Simulation summary

According to HSE06, thortveitite-type Lu2Si2O7 (at 4.5 GPa) has a computed energy gap of 6.61 eV. In the lab, Lu2Si2O7 (C2/m) at ambient pressure shows an optical gap of 7.15 eV (10 K, exciton peak in synchrotron VUV luminescence excitation).